| crystal | space group | method | isochoric molar heat capacity at 50 K [J/(mol K)] | isochoric molar heat capacity at 100 K [J/(mol K)] | isochoric molar heat capacity at 200 K [J/(mol K)] | isochoric molar heat capacity at 298 K [J/(mol K)] | isochoric molar heat capacity at 600 K [J/(mol K)] | isochoric molar heat capacity at 1000 K [J/(mol K)] | expt. |
|---|---|---|---|---|---|---|---|---|---|
| BiSc6O12 | R-3 | DFT (r2SCAN) | 44 | 141 | 296 | 374 | 445 | 464 | - |
| 4H-SnS2 | - | r2SCAN+rVV10 | 15.3 | 37.5 | 60.6 | 67.8 | 72.9 | 74.1 | SnS2 (P-3m1): heat capacity = 70.11 J/(mol K) (298.15 K, evaluated compilation) |